Simulation summary

| Formula | Space group | Case | Functional | Remark | Result | measured |
|---|---|---|---|---|---|---|
| intermetallic Ba5Au4In | P4/mmm | - | DFT (r2SCAN) | - | optical absorption per unit volume of a small spherical particle in water between 400 and 700 nm 38 μm²/μm³; optical absorption per unit volume of a small spherical particle in water between 700 and 1350 nm 11 μm²/μm³ | - |
| titanium nickel phosphide (Ti2Ni12P7) | P-6 | - | DFT (r2SCAN) | - | ε2 at 3 eV excluding the intraband (Drude) term 14; ε2 at 5 eV excluding the intraband (Drude) term 7.5 | - |
| Hf3TiN4 | R-3m | - | PBEsol+DMFT at 600 K, paramagnetic | - | correlation-induced mass enhancement calculated with DMFT 1.10; coefficient of the T-linear electronic heat capacity per formula unit in DMFT 6.8 mJ/(mol K²); DMFT local moment μ_loc (instantaneous) 1.436 μB; long-time local moment from DMFT 0.11 μB; DMFT-calculated electronic gap of the paramagnet 0.0 eV | - |
| ScCl3 (0001)/CaF2 (111) interface | - | - | r2SCAN+rVV10 | - | work of separation 0.25 J m-2; shortest nearest-neighbour distance across the interface 3.24 Å; dipole potential step across the interface -0.16 eV | - |
| LiHC2O2 | P-1 | - | DFT (r2SCAN) | - | mean Li on-site force constant 69 N/m; mean H on-site force constant 226 N/m; mean C on-site force constant 840 N/m; mean O on-site force constant 415 N/m | - |
| As3Be2Ge2P | C2 | - | DFT (r2SCAN) | - | bulk/shear modulus ratio 1.31; longitudinal sound velocity 5.98 km s⁻¹; sound velocity vT (shear mode) 3.68 km s⁻¹; mean sound velocity vm 4.06 km s⁻¹; TD 451 K; amorphous limit of the lattice thermal conductivity 1.0 W/m-K | - |
| hexagonal Pt2Si | - | mobile holes (h⁺) | HSE06 with spin–orbit coupling | - | maximum power factor divided by relaxation time at 300 K 1.7 ×10¹⁰ W/(m K² s); maximum power factor divided by relaxation time at 600 K 6.6 ×10¹⁰ W/(m K² s); maximum power factor divided by relaxation time at 900 K 13 ×10¹⁰ W/(m K² s) | - |
| alpha-NiS | P63/mmc | - | DFT (r2SCAN) | - | E_form -0.5 eV per atom | formation enthalpy = -92.8 kJ/mol (NiAs type, 298 K) |
| barium silver oxide (BaAgO2) | P4/mmm | neutral antisite silver on the barium sublattice, cell size N_atoms = 32 | WC | - | DOS within ~0.4 eV of EF 0.616 states/eV per atom | - |
| intermetallic NiGa5(001) | I4/mcm | Ga-terminated, with 2 Ga beneath and, on the other side, terminated by 2 Ga, with Ni beneath | DFT (r2SCAN) | - | mean surface energy γ 0.90 J m-2; azimuthally averaged mean surface stress (tensile > 0) 1.5 N/m | - |
| niobium germanide (Nb10Ge7) | P-31m | - | DFT (r2SCAN) | - | temperature coefficient of resistivity at 300 K 0.36 % per K; volume resistivity at 77 K 13 μΩ-cm; lowest 8 nm nanowire resistivity among the three axes at 300 K 100 μΩ-cm; current-weighted electron mean free path at 300 K 2.9 nm; transport relaxation time τtr (Drude model, 300 K) 7.6 fs; electronic contribution to the thermal conductivity at 300 K (Wiedemann–Franz law) 8.6 W/m-K | - |
| c-Si | - | - | r2SCAN, quasi-harmonic to first order | - | r²SCAN orientation-averaged coefficient of linear thermal expansion at 300 K 2.9 10⁻⁶/K; r²SCAN mean coefficient of linear thermal expansion (CLTE) between 300 and 1000 K 3.9 10⁻⁶/K; thermodynamic Gruneisen parameter γth at T = 300 K from the r2SCAN meta-GGA 0.50; constant-volume thermal pressure coefficient at 300 K from the r2SCAN functional 0.82 MPa/K; coefficient of thermal expansion αa in the a direction at 300 K calculated with r2SCAN 2.9 10⁻⁶/K; axial thermal expansivity along b at T = 300 K from r²SCAN 2.9 10⁻⁶/K | linear thermal expansion coefficient = 2.5 10⁻⁶/K (fcc, 293 K), Grüneisen parameter = 0.466 (295 K, from compiled thermal expansion), linear thermal expansion coefficient = 2.5 10⁻⁶/K (diamond cubic, 298 K) |
| potassium thallium holmium chloride (KTl2HoCl6) | R-3 | - | r2SCAN+rVV10 | - | nearest-neighbour bond length d(Ho–Cl) 2.61 Å; nearest-neighbour bond length d(K–Cl) 3.03 Å; nearest-neighbour bond length d(Tl–Cl) 3.19 Å | - |
| intermetallic Zr6PtIn | Pm-3 | hafnium on the zirconium site, 1 in every 24 substituted | DFT (r2SCAN) | - | DOS within ~0.4 eV of EF 0.968 states/eV per atom | - |
| A-type O3Tb2 | - | - | DFT (r2SCAN) | - | elastic modulus c11 267 GPa; elastic modulus c12 153 GPa; elastic modulus c13 104 GPa; elastic modulus c33 182 GPa; elastic modulus c44 87.9 GPa; elastic modulus c14 50.1 GPa | - |
| sodium palladium gallium oxide (Na3PdGa3O8) | R-3m | - | DFT (r2SCAN) | - | mean Bader effective charge QB of Na 0.87 e; mean Bader effective charge QB of Pd 1.41 e; mean Bader effective charge QB of Ga 1.96 e; mean Bader effective charge QB of O -1.24 e | - |
| niobium molybdenum oxide (Nb9MoO25) | C2 | (10-1) face, O-terminated, with Nb, O (out of NbO), a half layer of O, Nb (out of NbO), O, O and O beneath | r2SCAN+U | - | O surface-atom displacement along the outward normal, referenced to the slab center 0.22 Å | - |
| titanium manganese germanide (TiMnGe) | P-62m | - | r2SCAN with spin–orbit coupling | - | spin magnetization μ₀M 0.65 T | - |
| calcium chromium fluoride (CaCrF6) | R-3 | - | DFT-PBEsol | - | magnetic moment 0.2 μ_B/atom | - |
| Ag3P4S12Tl5 | C2/c | - | r2SCAN+rVV10 | - | electron effective mass m* 1.10 m_0 | - |
| Ti0.86Nb0.14O2.07 glass | - | - | r2SCAN+rVV10 | a learned potential made the glass | volumetric mass density 4.097 g/cm³; elastic modulus 122.020 GPa; mean cationic coordination number ⟨CN⟩ 5.689; bond length averaged over all bonds 1.949 Å; energy of formation from the elements -3.221 eV per atom | - |
| yttrium bismuth telluride (YBiTe3) | P21/m | at a temperature of 600 K | r2SCAN+rVV10 | - | cutoff frequency for 50% of the phonon heat transport 20 cm^-1; cutoff frequency for 90% of the phonon heat transport 70 cm^-1 | - |
| Cr2AlC (0001)/tetragonal YSi2 (001) interface | - | - | r2SCAN+rVV10 | - | work of separation 4.02 J m-2; shortest nearest-neighbour distance across the interface 2.25 Å; junction contact potential 0.23 eV | - |
| praseodymium nickel boride (PrNi4B) | P6/mmm | (10-11) face, Pr-terminated, with Ni beneath | DFT (r2SCAN) | - | workfunction 2.9 eV | - |
| ytterbium vanadium oxide (YbVO4) | I41/amd | - | revPBE | the same as without the splitting, since it is a metal in revPBE | highest Γ phonon frequency (with NAC) 850 cm^-1 | - |
| intermetallic WAl3 | I4/mmm | - | PET-OMat-S (machine-learned potential) | - | average volume per atom 15 Å³ per atom | - |
| cadmium tin mercury telluride (Cd2SnHg3Te6) | Cm | - | PET-OMAD-S (machine-learned potential) | - | average volume per atom 28 Å³ per atom | - |
| intermetallic Fe3Pt | P2/m | lattice parameters set to Fe3Ni values | LDA (VWN) | - | magnetic moment 1.8 μ_B/atom | unstrained Fe3Pt (Cu3Au (L1_2) type, ordered, Pm-3m): saturation moment per atom = 2.2 μB (extrapolated to 0 K, magnetization) |
| junction between AlAs0.5625P0.25Sb0.1875 and Ge, (110) orientation, at the in-plane lattice constant of Ge | - | - | HSE06 with spin–orbit coupling | this method failed a lab check: barrier for electrons | band offset CBM(Ge) − CBM(AlAs0.5625P0.25Sb0.1875) 0.104 eV | - |
| intermetallic Mn3Co | P4/mmm | - | DFT (r2SCAN) | - | G-modulus 78.1 GPa; Young's modulus E 189 GPa; ν 0.21; ρ_calc 7.10 g/cm³; bulk modulus −V(∂P/∂V) 109 GPa; universal elastic anisotropy index 0.90 | - |
| magnesium copper antimonide (MgCuSb) | P63/mmc | - | DFT (r2SCAN) | - | ρ_calc 5.691 g/cm³; mean NN distance 2.714 Å; a-axis lattice constant 4.341 Å; c 7.495 Å; average of the 12 shortest interatomic distances from the Mg site 3.129 Å | - |
| Hf4CoGa3 | Pmm2 | - | DFT (r2SCAN) | - | fractional change in magnetic moment per fractional change in volume 3.00; bulk modulus −V(∂P/∂V) 131 GPa | - |